Benchmark for SmRh2 (Fd-3m)

Volume. In the lab it is 17.61 Å³/atom (diffraction) and 17.86 Å³/atom (diffraction). Calculations give 17.12 Å³/atom with DFT (LDA), 18.37 Å³/atom with DFT (PBE), 18.63 Å³/atom with B3LYP, 18.98 Å³/atom with LAK, 17.96 Å³/atom with DFT (r2SCAN), 17.91 Å³/atom with optB86b-vdW, 17.6 Å³/atom with MS2, 17.51 Å³/atom with AM05, 17.56 Å³/atom with DFT (PBEsol), 17.66 Å³/atom with revTPSS, 17.68 Å³/atom with OFR2, 18.66 Å³/atom with BEEF-vdW, 17.78 Å³/atom with hybrid DFT (HSE06) and 17.8 Å³/atom with PBE0.

Formation energy. In the lab it is -197 kJ/mol, or -0.679 eV per atom (formation enthalpy, by direct synthesis calorimetry) and -196.5 kJ/mol, or -0.6789 eV/atom (formation enthalpy, direct synthesis calorimetry at 1273 K). Calculations give -0.696 eV/atom with vdW-DF-cx, -0.878 eV/atom with HSE06+D3, -0.903 eV/atom with B3LYP, -0.692 eV/atom with DFT (LDA), -0.66 eV/atom with MS2, -0.677 eV/atom with DFT (PBEsol), -0.687 eV/atom with PBE+D3, -0.746 eV/atom with BLYP, -0.705 eV/atom with optB86b-vdW, -0.701 eV/atom with OFR2, -0.684 eV/atom with rVV10, -0.682 eV/atom with DFT (PBE), -0.754 eV/atom with DFT (r2SCAN) and -0.706 eV/atom with r2SCAN-L.

Lattice constant a. Experiment gives 7.537 Å (powder X-ray diffraction at room temperature), 7.54 Å (MgCu2 type, Sm-rich), 7.492 Å (MgCu2 type, Rh-rich) and 7.539 Å (MgCu2 type). Calculations give 7.647 Å with B3LYP, 7.596 Å with optB88-vdW, 7.5 Å with r2SCAN0, 7.497 Å with DFT (PBEsol), 7.554 Å with DFT (r2SCAN), 7.516 Å with SCAN, 7.528 Å with hybrid DFT (HSE06), 7.653 Å with revPBE, 7.514 Å with OFR2, 7.611 Å with DFT (PBE), 7.675 Å with rVV10, 7.531 Å with PBE0, 7.606 Å with r2SCAN-L and 7.434 Å with DFT (LDA).